rutile-type silica, temperature: 300
functional: r2SCAN
lattice thermal conductivity κL in the c direction at 300 K from the phonon BTE with the r2SCAN functional: 119.31 W/mK
expt.: thermal conductivity = 80 W/(m K) (single crystal, 295 K, time-domain thermoreflectance)

Ti2ZnGa3 (Cmmm)
functional: r²SCAN+DMFT at 600 K with a fixed double counting, paramagnetic
PM-state E_gap (DMFT): 0.0 eV
m*/m_DFT from DMFT: 1.15
coefficient of the T-linear electronic heat capacity per formula unit in DMFT: 6.2 mJ/(mol K²)
instantaneous local moment from dynamical mean-field theory: 1.601 μ_B
DMFT persistent local moment: 0.10 μ_B

strontium chromium nitride (Sr2CrN3) (Cmcm)
functional: r2SCAN
Cr 3d orbital occupancy per atom: 4.4
chromium 3d band centre (filled states only, Fermi level at zero): -4.64 eV
N 2p orbital occupancy per atom: 4.3
nitrogen 2p band centre (filled states only, Fermi level at zero): -4.01 eV

BiCaSe2Br (C2/m), -0.75% biaxial strain in the (001) plane
functional: PBEsol
orientationally averaged effective hole mass (harmonic average): 1.693 m_0
ΔE vs. the undeformed cell: 0.741 meV atom⁻¹
⟨σ∥⟩ (tension positive): -0.498 GPa

ScPt2Zn4 intermetallic (P4_2/mnm)
functional: r2SCAN
unscreened plasma energy of the conduction electrons: 5.02 eV
minimum Drude plasma frequency over polarization directions: 4.52 eV
lowest volume plasmon energy Ep: 12.36 eV
plasmonic figure of merit −ε′/ε″ at 633 nm: 0.39
percentage of solar radiation absorbed by an opaque slab: 37 %
T_lum (film thickness 10 nm): 28 %

SmSI (R-3m), at 600 K
functional: r²SCAN+rVV10
frequency ω at which the normalized cumulative κL of 100 nm grains reaches 50%: 43 cm⁻¹
frequency ω at which the normalized cumulative κL of 100 nm grains reaches 90%: 105 cm⁻¹

Ta4GeC2 (Cmcm)
functional: r2SCAN
elastic tensor component C11: 396 GPa
elastic tensor component C12: 183 GPa
elastic tensor component C13: 191 GPa
elastic tensor component C22: 327 GPa
elastic tensor component C23: 235 GPa
elastic tensor component C33: 371 GPa

Ag8Sb5As3S16 (P1)
functional: r2SCAN
theoretical minimum direct band gap: 1.33 eV
theoretical band gap including spin-orbit coupling: 1.26 eV

strontium bismuth oxide (Sr5Bi3O) (I4/mcm)
functional: r²SCAN+rVV10
E_f: -1.6 eV atom⁻¹

HfZr3O8 (I-42m)
functional: HSE06
theoretical energy band gap: 5.8 eV

413 MAX phase Ti4AlN3
functional: HSE06 with spin–orbit coupling
intrinsic conductivity normalised by the relaxation time τ at 300 K: 79 ×10¹⁸ per Ω m s
intrinsic conductivity normalised by the relaxation time τ at 600 K: 86 ×10¹⁸ per Ω m s
intrinsic conductivity normalised by the relaxation time τ at 900 K: 95 ×10¹⁸ per Ω m s

TlAsS2 (P2_1/c), on the r2SCAN+rVV10 structure
functional: r²SCAN+rVV10 with independent particles and HSE06's gap, where absorption reaches 1 per μm
remark: by direct transitions alone, 0.21 eV above the indirect gap
theoretical optical gap E_opt: 2.39 eV
expt.: band gap = 1.8 eV (lorandite)